Computed values

At the r2SCAN meta-GGA level, Ca2ScNbO6 in P21/c shows a calculated Eg (direct) of 3.83 eV. According to CHGNet 0.3.0 (machine-learned potential), ε-dititanium nitride (+1.6% axial strain in the [110] direction) has a mean atomic volume of 12.4 A^3/atom. In the lab, unstrained Ti2N (P42/mnm) shows a volume of 12.37 Å³/atom (diffraction). At the RPBE level, ScNbRu₂Si₂ in Pmn2₁, no. 31 (remark: doubtful: it includes the strain energy of another functional's geometry) shows a heat of formation of -0.74 eV atom⁻¹. At the r2SCAN+D3(BJ) level, sulvanite-type copper tantalum selenide (+2.4% axial strain in the [111] direction) shows a static dielectric constant κ of 7.0. At the r2SCAN+rVV10 level, Cs₂PbSn in C2, no. 5 shows a theoretical density of 5.29 g/cm^3 and a cohesive energy of the solid of 2.38 eV atom⁻¹. According to r2SCAN+rVV10, MoTeO₅ in Pc, no. 7 (treated as non-magnetic) has a heat of formation of -1.61 eV atom⁻¹. According to PBEsol+DMFT at 600 K with a fixed double counting, Cr3Ni2Si in I41/a (double counting: fixed, kelvin: 600) has a proportion of states on the magnetic ions at the poorer edge of the DMFT band gap, defined as 0 if the gap is absent or set by a broad band of 0.0 %. According to r2SCAN+rVV10, ZnC₈ in P3̄m1, no. 164 has a mean atomic volume of 9.8 A^3/atom.